Simulation summary

r2SCAN, at 300 K with vibrations gives GdNi3 intermetallic [R-3m] a r2SCAN volume at 300 K including vibrational effects of 14.43 A^3/atom. In the lab, it shows a volume of 14.70 Å³/atom (diffraction).
r2SCAN, at 300 K with vibrations predicts that barium lanthanum zinc oxide (BaLa2ZnO5) [I4/mcm] has a r2SCAN volume at 300 K including vibrational effects of 15.58 A^3/atom. Experiment gives it a volume of 15.37 Å³/atom (diffraction).
r2SCAN, at 300 K with vibrations predicts that ScVB2O6 [R-3] has a r2SCAN volume at 300 K including vibrational effects of 9.59 A^3/atom.
r2SCAN, at 300 K with vibrations predicts that lanthanum titanium selenide (LaTi4Se8) [R-3m] has a r2SCAN volume at 300 K including vibrational effects of 25.49 A^3/atom.